Simulation summary

Q: What does r²SCAN and r²SCAN+rVV10 give for Cl₆Rb₂Se in Fm3̄m?
A: The electronic permittivity is 3.51, the ionic permittivity is 3.62, the refractive index is 1.87, the birefringence is 0.000, the reflectance below the gap is 0.092 and the electronic polarisability is 26.5 Å³ per formula unit.

Task: estimate the r²SCAN and r²SCAN+rVV10 result for CdInPSe in R3m.
Answer: electronic permittivity 8.17, ionic permittivity 3.20, refractive index 2.86, birefringence 0.025, reflectance below the gap 0.232 and electronic polarisability 18.1 Å³ per formula unit

Experimentally, Bi12SiO20 (I23) has an electronic permittivity of 5.7 (long-wavelength limit of the refractive index squared).
Task: estimate the r²SCANh result for Bi₁₂SiO₂₀ (bismuth silicon oxide) in I23.
Answer: electronic permittivity 5.34, lowest optical vibration at Γ 40 cm⁻¹ and highest vibration at Γ, with the longitudinal shift 862 cm⁻¹

Task: estimate the r²SCAN and HSE06 result for AgCaO₈Se₂ in C2/m.
Answer: electronic permittivity 3.30, refractive index 1.82, birefringence 0.227, reflectance below the gap 0.084, electronic polarisability 18.4 Å³ per formula unit and highest polar longitudinal frequency 958 cm-1

Task: estimate the HSE06 result for laurionite-type barium hydroxide iodide.
Answer: electronic permittivity 3.35, refractive index 1.83, birefringence 0.050, reflectance below the gap 0.086 and electronic polarisability 10.3 Å³ per formula unit

Q: What does HSE06 give for LaNbO₆Ti in C2?
A: The electronic permittivity is 4.42, the refractive index is 2.10, the birefringence is 0.236, the reflectance below the gap is 0.126 and the electronic polarisability is 15.1 Å³ per formula unit.

Q: What does HSE06 give for KPrS₂ in R3̄m?
A: The electronic permittivity is 4.41, the refractive index is 2.10, the birefringence is 0.259, the reflectance below the gap is 0.126 and the electronic polarisability is 14.2 Å³ per formula unit.

Q: What does r2SCAN give for GaLaOS₂ in Pca2₁?
A: The electronic permittivity is 5.41, the ionic permittivity is 9.11, the refractive index is 2.33, the birefringence is 0.081, the reflectance below the gap is 0.159 and the electronic polarisability is 14.4 Å³ per formula unit.

Task: estimate the r²SCAN+U and HSE06 result for O₇Si₂Ti₂ in C2/m (remark: has imaginary modes).
Answer: electronic permittivity 3.45, refractive index 1.86, birefringence 0.055, reflectance below the gap 0.090, electronic polarisability 13.0 Å³ per formula unit and highest polar longitudinal frequency 1242 cm-1

Q: What does r2SCAN give for K2NaYF6 in Fm-3m (remark: has imaginary modes)?
A: The electronic permittivity is 1.97, the refractive index is 1.40, the birefringence is 0.000, the reflectance below the gap is 0.028, the electronic polarisability is 9.67 Å³ per formula unit and the highest polar longitudinal frequency is 518 cm-1.

Experiment gives AlN (zinc blende, F-43m) an electronic permittivity of 4.2.
Task: estimate the r2SCAN result for 4H-aluminium nitride.
Answer: electronic permittivity 4.24, lowest optical vibration at Γ 172 cm⁻¹, highest vibration at Γ, with the longitudinal shift 917 cm⁻¹ and mean frequency of the polar vibrations 662 cm⁻¹

Task: estimate the r2SCAN result for PtRuSn₂Ta₂ in I4̄2d.
Answer: electronic permittivity 18.5, ionic permittivity 9.10, refractive index 4.30, birefringence 0.003, reflectance below the gap 0.388 and electronic polarisability 24.3 Å³ per formula unit

Task: estimate the HSE06 result for Sr2MnMoO6 in P21/c.
Answer: electronic permittivity 4.81, refractive index 2.19, birefringence 0.008, reflectance below the gap 0.140 and electronic polarisability 17.2 Å³ per formula unit

Task: estimate the r²SCAN+U and HSE06 result for NiMnO2F2 in P2/c.
Answer: electronic permittivity 4.34, ionic permittivity 4.49, refractive index 2.08, birefringence 0.403, reflectance below the gap 0.124 and electronic polarisability 7.63 Å³ per formula unit

Q: What does r2SCAN give for Nd₂O₇Pt₂ in Fd3̄m?
A: The electronic permittivity is 6.77, the ionic permittivity is 8.65, the refractive index is 2.60, the birefringence is 0.000, the reflectance below the gap is 0.198 and the electronic polarisability is 22.3 Å³ per formula unit.

Q: What does r²SCAN and r²SCAN+rVV10 give for Mg3GeTe4 in I-42m?
A: The electronic permittivity is 6.54, the ionic permittivity is 3.37, the refractive index is 2.56, the birefringence is 0.057, the reflectance below the gap is 0.192 and the electronic polarisability is 42.6 Å³ per formula unit.

Q: What does HSE06 give for cubic pyrochlore silver metaantimonate?
A: The electronic permittivity is 3.90, the refractive index is 1.98, the birefringence is 0.000, the reflectance below the gap is 0.107 and the electronic polarisability is 7.98 Å³ per formula unit.

Task: estimate the r2SCAN result for YAg2SbSe4 in P2/m.
Answer: electronic permittivity 14.4, ionic permittivity 93.0, refractive index 3.80, birefringence 0.492, reflectance below the gap 0.340 and electronic polarisability 37.5 Å³ per formula unit

Q: What does r2SCAN give for BaNbO2N in P4mm?
A: The electronic permittivity is 5.36, the ionic permittivity is 30.4, the refractive index is 2.31, the birefringence is 0.039, the reflectance below the gap is 0.157 and the electronic polarisability is 10.4 Å³ per formula unit.

Task: estimate the HSE06 result for SrCaAl2Si2N6 in P1.
Answer: electronic permittivity 4.34, refractive index 2.08, birefringence 0.052, reflectance below the gap 0.123 and electronic polarisability 18.1 Å³ per formula unit

Task: estimate the HSE06 result for Pb₂O₃ (dilead trioxide) in Cmcm.
Answer: electronic permittivity 6.12, refractive index 2.47, birefringence 0.161, reflectance below the gap 0.180 and electronic polarisability 11.3 Å³ per formula unit

Task: estimate the HSE06 result for ZnNiF6 in R-3.
Answer: electronic permittivity 3.28, refractive index 1.81, birefringence 0.045, reflectance below the gap 0.083 and electronic polarisability 9.12 Å³ per formula unit

Q: What does HSE06 give for orthorhombic holmium orthoaluminate?
A: The electronic permittivity is 3.70, the refractive index is 1.92, the birefringence is 0.029, the reflectance below the gap is 0.100 and the electronic polarisability is 5.69 Å³ per formula unit.

Q: What does r²SCAN and r²SCAN+rVV10 give for CsH₆Li₂N₃ in Cmcm (remark: has imaginary modes)?
A: The electronic permittivity is 2.78, the refractive index is 1.67, the birefringence is 0.114, the reflectance below the gap is 0.062, the electronic polarisability is 11.3 Å³ per formula unit and the highest polar longitudinal frequency is 3497 cm-1.